First-principles data

palladium monosilicide (space group Pm3̄m)
functional: GW (G0W0 from PBE)
calculated E_g: 0.00 eV
expt.: PdSi (B31, Pnma): band gap 0 eV (a metal, no gap)

calcium indate (space group Fd3̄m)
functional: HSEsol
calculated E_g: 3.44 eV
expt.: CaIn2O4 (orthorhombic, Pnma): band gap 3.88 eV (powder, diffuse reflectance)

C₂F₆Se (space group P2₁/m), at 4.5 GPa
functional: rev-vdW-DF2
calculated E_g: 2.74 eV

In4Te3Se (space group P2/c)
functional: DFT-HSE06
calculated E_g: 0.00 eV

NiCoF4 (space group Cmmm)
functional: DFT-HSE06
calculated E_g: 4.84 eV

CdP2 (space group Pna21)
functional: evGW0
calculated E_g: 2.24 eV
expt.: CdP2 (phase not stated): band gap 2.02 eV

LaK₃O₃ (space group Imma)
functional: DFT-HSE06
calculated E_g: 2.48 eV

Ag₂CaGeS₄ (space group I222), under uniaxial strain of +1.5% in the [100] direction
functional: GW (G0W0 from HSE06)
calculated E_g: 1.55 eV

Al₂Zn₃S₅Se (space group R3), biaxial ε_∥ = -0.5%, (0001) plane
functional: DFT-HSE06
calculated E_g: 3.49 eV

ZrTe₂S₆ (space group C2/m), biaxial ε_∥ = -2%, (001) plane
functional: r2SCAN0
calculated E_g: 2.12 eV

InSe₃ (space group P1)
functional: DFT-HSE06
calculated E_g: 1.67 eV

GaCoRhTi (space group I4̄m2)
functional: HISS
calculated E_g: 0.00 eV

TiRh₂Te₃ (space group P2₁/m)
functional: r2SCAN+rVV10
calculated E_g: 0.00 eV

VSe2H, sheet, two layers, parallel, Se over Se
functional: HSE06+D3
calculated E_g: 2.04 eV

Cs5HBr4 (space group I4/m)
functional: DD-RSH-CAM+SOC
calculated E_g: 5.84 eV

epsilon-cobalt (space group P4₁32), -4.5% biaxial (110) strain at constant perpendicular cell length
functional: DFT-HSE06
calculated E_g: 0.00 eV
expt.: unstrained Co (P63/mmc): band gap 0 eV (a metal, no gap)

ScRhSn (space group Pnma)
functional: r2SCAN+SOC
calculated E_g: 0.00 eV

C₃H₁₀NBr (space group P2₁/m)
functional: DFT-HSE06
calculated E_g: 6.39 eV

bismuth trifluoride (space group Cmcm)
functional: evGW0@PBEsol
calculated E_g: 7.25 eV

NbRbSBr₄ (space group C2)
functional: DFT-HSE06
calculated E_g: 2.59 eV

CrMnGe (space group P63/mmc)
functional: DFT-r2SCAN
calculated E_g: 0.00 eV

Cu6IrO8Cl (space group Fm-3m)
functional: r2SCAN+U
calculated E_g: 1.00 eV

Au3InGaSb (space group P21/m)
functional: DFT-HSE06
calculated E_g: 0.00 eV

HgIBr (space group Cmc21)
functional: DFT-HSE06
calculated E_g: 2.96 eV
expt.: HgIBr (alloy, Cmc21): band gap 2.7 eV (approximate absorption edge from UV-vis diffuse reflectance)

Sc₂Fe₆N (space group P4/mmm), at the lattice parameters of Fe₆Ga₂N
functional: PBEsol+DMFT
calculated E_g: 0.00 eV

rock salt hafnium nitride (space group Fm3̄m)
functional: DFT-r2SCAN
calculated E_g: 0.00 eV
expt.: band gap 0 eV (a metal, no gap)

InKS₂ (space group I4̄m2)
functional: DFT-HSE06
calculated E_g: 2.66 eV

Pb₆ZnBa (space group P4/mmm)
functional: HISS+SOC
calculated E_g: 0.00 eV

L12 yttrium trialuminide
functional: DFT-r2SCAN
calculated E_g: 0.00 eV

NbTi₂Si₃ (space group P6̄m2)
functional: DFT-HSE06
calculated E_g: 0.00 eV

mercury telluride (space group F4̄3m)
functional: rSCAN
calculated E_g: 0.00 eV
expt.: band gap 0.0 eV (zincblende, 298 K, zero-gap, direct)

CdCuAgSiTe₄ (space group I4̄)
functional: DFT-HSE06
calculated E_g: 1.17 eV